Crystal & Symmetry & Functional & Calculated band gap [eV] & measured \\
\hline
VLiRb2O4 & Cmc21 & DFT-HSE06 & 5.63 & optical gap = 3.8 eV (at an unstated temperature, by diffuse reflectance, on a polycrystalline sample) \\